Task: estimate the DFT-r2SCAN result for Cu2 Sn2 Sr1 Th1 (space group #164).
Answer: net magnetic moment μ 0.00 μ_B/atom

Task: estimate the PET-OMAD-S (machine-learned potential) result for B2 MgAg.
Answer: G_VRH 27.13 GPa, VRH-averaged elastic modulus E 71.72 GPa, C11 80.30 GPa, C12 60.40 GPa, C44 51.66 GPa and ν_VRH 0.322
When it is measured, the C11 is 83.8 GPa (single crystal, 300 K, ultrasonic pulse-echo), the C12 is 56 GPa (B2, single crystal, 298 K) and the C44 is 48 GPa (B2, single crystal, 298 K).

Q: What does DFT-r2SCAN give for VMnB (space group Cmcm)?
A: The calculated bandgap is 0.00 eV.

Task: estimate the AM05 result for gamma-titanium aluminide (space group #123) ((1,1) superlattice).
Answer: density of electronic states g(E) within roughly 0.4 eV on either side of the Fermi level 0.878 states/eV per atom, direction-averaged ωp 4.942 eV, bare in-plane plasma frequency ωp,ab 5.101 eV, c-axis Drude plasma frequency 4.607 eV, ρ × λ (directional average) 8.602 10⁻¹⁶ Ω m² and (ρλ)_ab 8.043 10⁻¹⁶ Ω m²

Q: What does optB88-vdW give for bct tin (space group #139) (initially I4/mmm) (remark: doubtful: it includes the strain energy of another functional's geometry)?
A: The ΔE with respect to the β-tin structure is 39.51 meV atom⁻¹.

Q: What does r²SCAN+rVV10 give for KAuI2 (space group I4/mcm)?
A: The modulus of rigidity (G) is 6 GPa and the Young's modulus is 15 GPa.

Q: What does DFT-r2SCAN give for Sn5 Sr1 (space group #71)?
A: The density ρ is 6.38 g cm⁻³, the E_compound − E_competing phases is 70 meV atom⁻¹, the cohesive energy Ec is 3.25 eV/atom and the total density of states (TDOS) at EF is 0.40 per eV per atom.

Q: What does DFT-PBEsol give for hcp Y (space group P63/mmc) (+1.5% biaxial strain in the (11-20) plane)?
A: The strain component in the direction normal to (11-20) is -0.921 %.